First-principles data

monoclinic dicopper tin trisulfide by PET-MAD-S 1.6 (machine-learned potential) -> average volume per atom 20 Å^3/atom; vs experimental value: volume 20.06 Å³/atom (293 K, diffraction)
Cs2SnGe3O9 [P63/m] by r²SCAN -> average volume per atom 16 Å^3/atom; vs experimental value: volume 16.06 Å³/atom (diffraction)
TeSe4 [Cc] by r2SCAN+rVV10 -> average volume per atom 32 Å^3/atom
Ni2ZrAl [Fm-3m] by r2SCANh -> average volume per atom 14 Å^3/atom
Ag2AlSn [P4/mmm] by r²SCAN -> average volume per atom 19 Å^3/atom
ZrNi2Si2 [I4/mmm] by r²SCAN -> average volume per atom 14 Å^3/atom; vs experimental value: volume 13.61 Å³/atom (diffraction)
TiIrBe2 [Fm-3m] by r²SCAN -> average volume per atom 11 Å^3/atom
Hf2Ni2AlAs [I-42d], -1% uniaxial strain along [001] by r2SCAN+rVV10 -> average volume per atom 16 Å^3/atom
Ca3Mn2N4 [C2/m], no spin by PBEsol -> average volume per atom 13 Å^3/atom
MoW3O12 [Pm], +1.6% biaxial strain in the (001) plane by PBEsol -> average volume per atom 14 Å^3/atom
HfNbSb [Pnma] by r²SCAN -> average volume per atom 21 Å^3/atom
Ge2N2O [Imm2], +1.6% (001) biaxial strain by LDA -> average volume per atom 14 Å^3/atom; vs experimental value: unstrained Ge2N2O (Cmc21): volume 13.68 Å³/atom (diffraction)
Ca2Pd6Sn [P-3m1] by r²SCAN -> average volume per atom 19 Å^3/atom
LaZrNi2Ge2 [P-3m1] by MACE-MPA-0 (machine-learned potential) -> average volume per atom 19 Å^3/atom
TaFexRu1−xP (x = 0.25) [Pnma], disordered solid solution by r²SCAN -> average volume per atom 14 Å^3/atom
Sc3PdIn3Ge2 [P-62m] by r²SCAN -> average volume per atom 20 Å^3/atom
Pb2CdS3 [Immm] by PET-MAD-S 1.6 (machine-learned potential) -> average volume per atom 25 Å^3/atom
MgZn3O4 [R-3m], under 2 GPa by r²SCAN -> average volume per atom 10 Å^3/atom
Ba2PoTe [P4/mmm] by r2SCAN+D4 -> average volume per atom 45 Å^3/atom
Ba2SrWO6 [C2/m], +1.5% (010) biaxial strain by PBEsol -> average volume per atom 16 Å^3/atom
GaAlSb2 [Pmn21] by r2SCAN+rVV10 -> average volume per atom 29 Å^3/atom
BaMn2Al9 [P6/mmm] by r²SCAN -> average volume per atom 19 Å^3/atom
KLi2Au2As2 [R-3m] by r²SCAN -> average volume per atom 21 Å^3/atom
BaSrMn2O6 [P63/mmc] by r2SCAN+U -> average volume per atom 12 Å^3/atom
HfSnO4 [P21212] by r²SCAN -> average volume per atom 12 Å^3/atom
CrNi2AuN [P4/mmm] by PET-OMat-S (machine-learned potential) (remark: not the ground state) -> average volume per atom 12 Å^3/atom
HfTiNbPd [Cmm2] by r²SCAN -> average volume per atom 18 Å^3/atom
NbSbO5 [Cc] by r²SCAN -> average volume per atom 15 Å^3/atom
NaCl-type holmium mononitride by AM05 -> average volume per atom 14 Å^3/atom; vs experimental value: volume 14.47 Å³/atom (diffraction)
silver aluminum disulfide (AgAlS2) [P-4m2] by HSE06 -> average volume per atom 21 Å^3/atom; vs experimental value: AgAlS2 (P3m1): volume 18.14 Å³/atom (diffraction)
RbAuBr2 [R-3m] by r2SCAN+rVV10 -> average volume per atom 48 Å^3/atom
Li2Zr6Ta3C6O6 [C2/m] by r²SCAN -> average volume per atom 12 Å^3/atom